| Crystal | Space group | System | experiment | Theory | Result |
|---|---|---|---|---|---|
| CaMg2As2 | P-3m1 | on the lattice of CaMg2Sb2 | - | DFT (PBEsol) | hole effective mass mh* harmonically averaged over directions 0.177 mₑ |
| zinc-blende BeTe | - | - | - | DFT (PBE) | ΔEf -0.36 eV/atom |
| TiWTaC3 | Pm | neutral Ta vacancy (site 1 of 2), 24-atom cell, from the pure elements | - | MACE-MPA-0 (machine-learned potential) | energy of formation 4.98 eV |
| Cs2RbAg3P2 | R-3m, #166 | - | - | DFT (r2SCAN) | volumetric mass density 4.89 g/cc; decomposition energy (negative if stable) 30 meV/atom; cohesion energy 2.57 eV/atom |
| CdSiS3 | P3m1, #156 | isolated sheet, N = 2 layers | - | PBE+D3(BJ) | cleavage energy 0.41 J/m² |
| LiTi3N4 | R-3m | - | - | DFT (r2SCAN) | volumetric mass density 4.48 g/cc; decomposition energy (negative if stable) 42 meV/atom; cohesion energy 6.02 eV/atom; density of states at the Fermi level 0.27 per eV per atom |
| TlAsTe2 | P21, #4 | - | - | hybrid DFT (HSE06) | theoretical smallest direct gap 0.47 eV |
| Sb2Se3 | Pnma | sheet, 2 layers | Sb2Se3 (orthorhombic, Pbnm setting, Pnma): surface ionisation energy = 5.13 eV ((100) face, XPS valence band edge and secondary electron cut-off) | r²SCAN+D4 | surface IP 5.13 eV |